Calculated properties

## lithium gallium iodide LiGaI3 [P2_1/m, monoclinic]
r2SCAN+rVV10 results
formation enthalpy: -0.88 eV per atom

## KSr3(CO3)4 [R32, rhombohedral]
r²SCAN results
formation enthalpy: -2.16 eV per atom

## radium rhenium fluoride RaReF6 [R-3m, rhombohedral]
r²SCAN results
formation enthalpy: -3.10 eV per atom

## Sc3Pd2Cu intermetallic [P4/mmm, tetragonal]
PET-OMat-S (machine-learned potential) results
formation enthalpy: -0.69 eV per atom

## PtHg2 intermetallic [P4/mmm, tetragonal]
r2SCAN+D3 results
formation enthalpy: -0.09 eV per atom
measured: formation enthalpy -0.1534 eV/atom (quoted)

## Zr4N2SbS [P-6m2, hexagonal]
WC results
remark: doubtful: it includes the strain energy of another functional's geometry
formation enthalpy: -1.55 eV per atom

## DyHIBr [R3m, rhombohedral]
r2SCAN+rVV10 results
formation enthalpy: -1.58 eV per atom

## TiTa3Al8 intermetallic [P4/mmm, tetragonal]
r²SCAN results
formation enthalpy: -0.35 eV per atom

## La2PtAg intermetallic [P4/mmm, tetragonal]
r²SCAN results
formation enthalpy: -0.71 eV per atom

## Ta3WMn4 intermetallic [Im-3m, cubic]
r²SCAN results
formation enthalpy: -0.03 eV per atom

## potassium thallium indium bromide K2Tl3InBr6 [C2, monoclinic]
PET-OMAD-S (machine-learned potential) results
formation enthalpy: -1.17 eV per atom

## PrCo2B2C [I4/mmm, tetragonal]
r²SCAN results
formation enthalpy: -0.30 eV per atom

## B5N4P [I-4m2, tetragonal]
MACE-MPA-0 (machine-learned potential) results
remark: doubtful: it relaxed to a cell whose proportions differ from the given one's by over 8%
formation enthalpy: -0.82 eV per atom

## Gd4RuCd [F-43m]
r²SCAN results
formation enthalpy: -0.29 eV per atom

## yttrium aluminum garnet (YAG)
LDA results
formation enthalpy: -3.66 eV per atom
measured: formation enthalpy -7177 kJ/mol (298 K, calorimetry)

## TiAl2 [P6/mmm]
PET-OMat-S (machine-learned potential) results
formation enthalpy: -0.32 eV per atom